Calculated properties

BaAg₂As₂ (space group I4/mmm), ε_[001] = +0.8%, uniaxial by optB88-vdW => volume 23.9 Å³/atom; vs expt.: unstrained BaAg2As2 (I4/mmm): volume 23.02 Å³/atom (295 K, diffraction)
LaCuSb (space group P6̄m2) by DFT (r2SCAN) => reflectance (450 nm) 39 %, reflectance (550 nm) 37 %, reflectance (633 nm) 46 %, reflectance (650 nm) 48 %
Mg2TiO4 (space group P4122), Ti vacancy by hybrid DFT (HSE06) (remark: further charges may be stable) => transition level above valence band (+4/+3) 0.29 eV, transition level below conduction band (+4/+3) 4.94 eV, transition level above valence band (+3/+1) 0.51 eV, transition level below conduction band (+3/+1) 4.72 eV, transition level above valence band (+1/0) 1.32 eV, transition level below conduction band (+1/0) 3.91 eV
CdCl2-type MnCl₂ by PBE0 => lattice constant a 3.714 Å, lattice constant c 19.900 Å; vs expt.: a = 3.69, c = 17.461 Å (rhombohedral, 298 K, hexagonal axes, X-ray powder diffraction)
Tl₃VO₄ (space group Imm2), holes by r²SCAN+SOC => highest power factor over relaxation time (300 K) 9.4 ×10¹⁰ W/(m K² s), highest power factor over relaxation time (600 K) 29 ×10¹⁰ W/(m K² s), highest power factor over relaxation time (900 K) 43 ×10¹⁰ W/(m K² s)
Cu2FeIrO4 (space group P-3m1) by r²SCAN+U => energy above hull 114 meV/atom, density 7.67 g/cm³, formation energy with spin-orbit coupling -0.946 eV/atom
β-GaSe (space group P63/mmc) by hybrid DFT (HSE06) => calculated band gap 1.88 eV; vs expt.: band gap 2.0 eV
Na₂TiTeO₆ (space group R3), neutral Ti vacancy defect, simulation box of 40 atoms by DSH (remark: doubtful) => calculated widest gap near the Fermi level 2.089 eV